Simulation summary

Ti3VNi2 (Pmma) by DFT (r2SCAN) -> log-log slope of magnetic moment versus volume 2.26, hydrostatic bulk modulus 147 GPa
ordered Mg0.75Zn0.25O (P4/mmm), point defect O_i, defect formation energy minimized over growth conditions by r2SCAN with HSE06 band edges (remark: further charges may be stable) -> formation energy in the 0 charge state with the Fermi level at the valence band maximum 3.54 eV, formation energy in the -1 charge state with the Fermi level at the valence band maximum 7.30 eV, formation energy in the -2 charge state with the Fermi level at the valence band maximum 10.86 eV
Zr4AuC2As (P-6m2) by DFT (r2SCAN) -> zz component of the As electric-field-gradient tensor in its principal axis system -4.07 ×10²¹ V/m², electric field gradient asymmetry η at the arsenic nucleus 0.00, As quadrupolar coupling constant CQ (absolute value) 30.6 MHz, maximum arsenic nuclear quadrupole resonance (NQR) frequency 15.3 MHz
Mg3Au2Zn (Cmmm) by DFT (r2SCAN) -> mass density 8.45 g/cm^3, E_compound − E_competing phases 28 meV atom⁻¹, crystal binding energy relative to isolated atoms 2.69 eV/atom, DOS at the Fermi level 0.27 per eV per atom
C24H24FeN6O2S2 (P-1) by r2SCAN+rVV10 -> E_VBM − E_VBM(opposite spin) 1.39 eV, opposite-spin conduction band edge above the CBM 0.03 eV
CoB (P63/mmc) by revTPSS -> volume per atom 8 Å^3/atom; vs lab value: CoB (Pnma): volume = 7.86 Å³/atom (diffraction)
Bi2TiO5 (Cmc21) by DFT (r2SCAN) -> root-mean-square displacement of Bi along one axis at 298 K 0.092 angstrom, root-mean-square displacement of Ti along one axis at 298 K 0.079 angstrom, root-mean-square displacement of O along one axis at 298 K 0.117 angstrom
C7H10AgN3O3 (P-1) by r2SCAN+rVV10 -> E_above_hull 353 meV atom⁻¹, crystal binding energy relative to isolated atoms 4.47 eV/atom, mass density 2.28 g/cm^3
MgAgBi (P4/nmm) by DFT (PBEsol) -> bulk modulus 54 GPa
a-SiO2/largely crystalline HfO2 with a layer of TiO_x at an areal cation density of 3.6×10¹⁴/cm² by DFT (r2SCAN) (remark: a learned potential made the glass; this method failed its lab check) -> ΔVt -0.083 V, increase in total thickness (Δd) 1.296 angstrom, energy per cation with respect to the bulk crystalline oxide 0.140 eV
ThNiIn (P-62m) by DFT (r2SCAN) -> critical temperature Tc (Coulomb pseudopotential μ* = 0.10) 0.52 K, critical temperature Tc (Coulomb pseudopotential μ* = 0.16) 0.00 K
K2MgH4 (I4/mmm), Ba on K's site, in equilibrium with the phases into which the crystal would decompose by r2SCAN with HSE06 band edges -> defect formation energy at mid-gap -0.48 eV
Sb4Te2S (R-3m) by r2SCAN+rVV10 -> C11 88.8 GPa, C12 23.8 GPa, C13 22.8 GPa, C33 24.8 GPa, C44 23.2 GPa, C14 13.6 GPa
KNbOI4 (C2) by r2SCAN+rVV10 shifted to the HSE06 gap -> refractive index at 589 nm for light polarized along b 2.31, refractive index n at 5° from [100] (λ = 589 nm) 3.20, index of refraction at 589 nm almost perpendicular to the ab-plane 3.49
EuIrAl4Si2 (P4/mmm) by DFT (r2SCAN) -> mean atoms-in-molecules (AIM) basin volume for Eu 19.3 Å3, mean atoms-in-molecules (AIM) basin volume for Ir 40.4 Å3, mean atoms-in-molecules (AIM) basin volume for Al 7.3 Å3, mean atoms-in-molecules (AIM) basin volume for Si 27.9 Å3
NiPd3Au3Al (C2) by EAM (force field) (remark: doubtful: it relaxed to a cell whose proportions differ from the given one's by over 8%) -> energy relative to the ordered C2/c structure -3.431 meV atom⁻¹
TiGeO4 (P21/c), N on O's site, site 4e at 0.35 0.7 0.66 by r2SCAN with HSE06 band edges -> zero-phonon line for hole capture in charge state -1 1.73 eV, relaxation energy for hole capture in charge state -1 1.07 eV, average vibrational quantum for hole capture by a center of charge -1 58 meV, HR factor S, lower limit (h⁺ capture, charge state -1) 18.4, crossing-point barrier for nonradiative multiphonon hole capture by the center in charge state -1 0.10 eV, emission peak energy for radiative hole capture in charge state -1 0.67 eV
PdTcBr6 (C2/m) by r2SCAN+rVV10 shifted to the HSE06 gap -> refractive index n at 8° from [100] (λ = 589 nm) 2.67, n(589 nm, E nearly ⊥ ac) 2.75, index of refraction at 589 nm almost perpendicular to the ab-plane 3.12
HfZr2Ni4Bi2Sb2 (I-42m) by DFT (r2SCAN) -> mean on-site force constant Φii of Hf 187 N/m, mean on-site force constant Φii of Zr 182 N/m, mean on-site force constant Φii of Ni 135 N/m, mean on-site force constant Φii of Bi 172 N/m, mean on-site force constant Φii of Sb 153 N/m
Mn3P (I-4), ε_[001] = -0.8%, uniaxial by DFT (r2SCAN) (remark: doubtful) -> E_strain 0.574 meV atom⁻¹, tension-positive uniaxial stress -1.795 GPa
NaClF2 (R-3m) by rSCAN (remark: doubtful: it includes the strain energy of another functional's geometry) -> formation energy per atom -1.7 eV/atom
Bi2CuSbO6 (P21/c), Bi vacancy by r2SCAN with HSE06 band edges (remark: further charges may be stable) -> (2−/3−) level relative to the valence band maximum 1.73 eV, (2−/3−) level's depth below the conduction band minimum 1.14 eV
P4/mmm PdHg(110) on P-4m2 AlGaAs2(100) [zincblende (110)] by r2SCAN+rVV10 -> minimum distance across the interface d_min 2.44 angstrom, interface dipole potential step ΔV -0.23 eV
HfAuIn (F-43m) by PBEsol on HSE06 bands with spin–orbit coupling -> directionally averaged electron mobility at 300 K 428.4 cm2/V·s